Calculated properties

formula; space group; system; method; remark; result; measured
hexagonal Fe6P4Sc; P-6m2; -; DFT (r2SCAN); -; "energy above the hull (EAH) 27 meV per atom; crystal binding energy relative to isolated atoms 4.69 eV atom⁻¹; DOS at the Fermi level 0.52 per eV per atom; unrenormalised electronic heat capacity coefficient 13.3 mJ/(mol K²); theoretical density 6.36 g/cm3"; -
tetragonal Se2Sn2TiZr; P4mm; -; PBEsol+DMFT; -; Sommerfeld coefficient 6.780 mJ/(mol K²); -
Pd13Pb9 crystal; -; -; DFT (r2SCAN); -; "volume change relative to the constituent elements -10.87 %; heat of formation -599.1 kJ/mol; energy above competing phases 20.9 kJ/mol; elastic modulus (E) 61.100 GPa; bulk modulus B 104.9 GPa; shear modulus G 21.8 GPa"; -
monoclinic Al4B2Mo3; P2/c; -; PET-OMat, harmonic, on a structure that the potential relaxed and DFT didn't; -; "upper-to-lower edge frequency ratio of the lowest phonon band gap (machine-learning potential, 1 if no gap) 1; zero-point vibrational energy (ZPVE) from a machine-learning interatomic potential 58.5 meV per atom; vibrational contribution to the entropy at T = 298 K (ML potential) 180.9 J/(mol K)"; -
Y6Ag5In; Cmmm; -; DFT (r2SCAN); -; "energy above the hull (EAH) 4 meV per atom; crystal binding energy relative to isolated atoms 3.83 eV atom⁻¹; DOS at the Fermi level 0.55 per eV per atom; unrenormalised electronic heat capacity coefficient 15.5 mJ/(mol K²); theoretical density 6.75 g/cm3"; -
Au3In in which Ni and Al respectively replace 2 of 18 Au and 3 of 6 In atoms; -; -; DFT (r2SCAN); it fails the test of stability; "volume change relative to the constituent elements -3.59 %; heat of formation -0.178 eV/atom; energy above competing phases 0.050 eV/atom"; -
Ruddlesden-Popper Ca2LaMn2O7; I4/mmm; -; r2SCAN+U; -; "energy above the hull (EAH) 13 meV per atom; DOS at the Fermi level 0.07 per eV per atom; unrenormalised electronic heat capacity coefficient 1.8 mJ/(mol K²); theoretical density 5.16 g/cm3"; -
rhombohedral C8H24O12Si8; R-3; -; r2SCAN+rVV10; -; "lattice vibrational entropy at 50 K 83 J/(mol K); lattice vibrational entropy at 100 K 213 J/(mol K); lattice vibrational entropy at 200 K 458 J/(mol K); lattice vibrational entropy at 298 K 666 J/(mol K); lattice vibrational entropy at 600 K 1175 J/(mol K); lattice vibrational entropy at 1000 K 1664 J/(mol K)"; -
monoclinic NTiZr3; C2/m; -; PBEsol+DMFT; -; Sommerfeld coefficient 15.890 mJ/(mol K²); -
cubic Co5Zr; F-43m; -3.6% uniaxial strain along [111]; PBEsol+DMFT; -; Sommerfeld coefficient 88.56 mJ/(mol K²); -
rock-salt GaN; Fm-3m; -; DFT (r2SCAN); -; "lattice vibrational entropy at 50 K 1.2 J/(mol K); lattice vibrational entropy at 100 K 7.8 J/(mol K); lattice vibrational entropy at 200 K 24.4 J/(mol K); lattice vibrational entropy at 298 K 38.8 J/(mol K); lattice vibrational entropy at 600 K 69.4 J/(mol K); lattice vibrational entropy at 1000 K 93.8 J/(mol K)"; GaN (P63mc): standard entropy = 36.4 J/(mol K) (at 298 K, by low-temperature heat-capacity calorimetry)
orthorhombic CaRh4Sn4Sr; Cmmm; -; PBEsol+DMFT; -; Sommerfeld coefficient 9.41 mJ/(mol K²); -